Lu$_{2}$La$_{2}$Te$_{2}$SeS in P2/m, #10 by HSE06 => volume 27.3 Å³/atom
KCsSe$_{2}$ in Pmc2$_{1}$, #26 by r2SCAN+rVV10 => volume 33.0 Å³/atom
PdPtLa$_{2}$P$_{2}$ in P-6m2, #187, -2% (0001) biaxial strain by PBEsol => volume 20.1 Å³/atom
Zn$_{5}$HgS$_{5}$Se in P3m1, #156, under uniaxial strain of -1.6% in the [0001] direction by r2SCAN => volume 20.9 Å³/atom
Ga$_{3}$CuYb in C2/m, #12 by r2SCAN => volume 17.8 Å³/atom; vs experiment: volume = 18.91 Å³/atom (296 K, diffraction)
InBa$_{2}$N in Cmcm, #63 by r2SCAN+rVV10 => volume 29.5 Å³/atom
MoCo4Pt in F-43m, +1% biaxial strain in the (001) plane by LDA => volume 11.4 Å³/atom
Ni$_{7}$Cr in P4/mmm, #123 by r2SCAN => volume 10.8 Å³/atom
Mo$_{2}$Si in P-31m, #162, +0.75% (0001) biaxial strain by PBEsol => volume 17.4 Å³/atom
HgCdPd$_{2}$Y$_{2}$Ge$_{4}$ in C222, #21 by optPBE-vdW => volume 20.3 Å³/atom
BiYSr$_{2}$O$_{6}$ in C2/m, #12 by PBEsol => volume 14.8 Å³/atom
Ag$_{2}$LiRbCl$_{4}$ in I222, #23 by r2SCAN+rVV10 => volume 24.4 Å³/atom